First-principles data

barium iridium phosphide (BaIrP) in P213
functional: r2SCAN
Drude plasma energy: 2.4 eV
v_F,rms: 0.42 ×10⁶ m/s
logarithmic average phonon frequency ω_log: 18 meV
coupling-weighted RMS phonon energy: 26 meV
λ⟨ω²⟩: 190 meV²
phonon energy at 50% of the integrated e-ph coupling strength λ: 17 meV

C16H10Cl4O6Zn in P-1, S-for-O substitution, 2i site at (0.17, 0.54, 0.57), in equilibrium with the host's decomposition products
functional: r²SCAN+rVV10 with HSE06 band edges
remark: Its formation energy is below zero at every Fermi level, so either the crystal takes up this defect in bulk, or a competing phase that would limit it isn't listed
energy of formation for net charge 0 with the electron chemical potential at the VBM: -0.20 eV

calcium zirconium hafnium oxide (CaZrHf2O7) in C2
functional: r2SCAN
remark: without LO-TO splitting
highest phonon wavenumber at q = 0 (without LO–TO splitting): 847 1/cm

amorphous Sb27Ge17Se56
functional: r²SCAN+rVV10
remark: a learned potential made the glass
constant-volume specific heat (harmonic approximation, 100 K): 0.206 J g⁻¹ K⁻¹
constant-volume specific heat (harmonic approximation, 150 K): 0.239 J g⁻¹ K⁻¹
constant-volume specific heat (harmonic approximation, 200 K): 0.255 J g⁻¹ K⁻¹
constant-volume specific heat (harmonic approximation, 250 K): 0.263 J g⁻¹ K⁻¹
constant-volume specific heat (harmonic approximation, 300 K): 0.267 J g⁻¹ K⁻¹
constant-volume specific heat (harmonic approximation, 400 K): 0.272 J g⁻¹ K⁻¹

Cu2HgSiS4(010) [Pmn21] contacted by CoAl(100) [Pm-3m]
functional: r²SCAN+rVV10 with HSE06 band edges
remark: this method failed a lab check: a barrier's change between two metals on one substrate
n-type Schottky barrier: 0.73 eV
p-type Schottky barrier: 0.91 eV

rock-salt SrO in Fm-3m, +3% biaxial strain in the (110) plane
functional: PET-OMAD-S (machine-learned potential)
cell volume per atom: 17.5 Å³ per atom
measured: unstrained SrO (Fm-3m): volume 17.19 Å³/atom (298 K, diffraction)

Te2SO7 in Pmn21
functional: r²SCAN+rVV10 and r²SCAN
remark: signs depend on the cell's orientation
piezoelectric stress constant (e15): 0.16 C/m²
piezoelectric stress constant (e24): 0.12 C/m²
piezoelectric stress constant (e31): 0.71 C/m²
piezoelectric stress constant (e32): 0.53 C/m²
piezoelectric stress constant (e33): 0.95 C/m²

cesium vanadium selenide (Cs2VSe3) in Cmcm
functional: HSE06
calculated minimum direct energy gap: 1.42 eV

ZrNCl on SnSe
functional: HSE06 with r²SCAN's spin-orbit shift
remark: unreliable, as it has next to no gap
calculated band gap of SnSe: 1.51 eV
calculated band gap of ZrNCl: 2.88 eV

Ca2Ga2O5(010) [Ima2] contacted by W2C(010) [Pbcn]
functional: r²SCAN+rVV10 with HSE06 band edges
remark: this method failed a lab check: a barrier's change between two metals on one substrate
n-type Schottky barrier: 0.881 eV
p-type Schottky barrier: 3.12 eV

tantalum oxide (Ta2O5) in Cm, Mo-for-Ta substitution, on the 2a site, fractional coordinates 0.48, 0, 0.45
functional: HSE06
trap level E_t − E_v (1+/0): 2.88 eV
donor ionization energy (1+/0): 1.76 eV
trap level E_t − E_v (2-/3-): 4.08 eV
trap depth E_c − E_t (2-/3-): 0.56 eV

ScMgNaTeSe2 in R-3m
functional: r2SCAN
heat of formation: -1.55 eV per atom

PaBa2O3N in Immm
functional: r2SCAN
DOS effective mass m_d* of the conduction band: 0.59 m0
effective DOS N_c (T = 300 K): 1.1e+19 cm⁻³
energy offset of the second conduction band from the first: 0.19 eV
hole effective mass: 1.0 m0
hole density-of-states effective mass: 2.8 m0
effective density of states in the valence band at 300 K: 1.2e+20 cm⁻³

C14H18BrNOS in P21
functional: r²SCAN+rVV10
convex hull distance ΔE_hull: 180 meV per atom
cohesion energy: 4.62 eV per atom
theoretical density: 1.53 g/cm3

ZrS3/SnS heterobilayer
functional: HSE06 with r²SCAN's spin-orbit shift
calculated band gap of SnS: 2.13 eV
calculated band gap of ZrS3: 2.01 eV

magnesium tungsten nitride (Mg3WN4) in Pmn21
functional: r²SCAN+rVV10
theoretical density: 5.06 g/cm3
energy above the lowest-energy combination of other phases: 27 meV per atom
cohesion energy: 5.21 eV per atom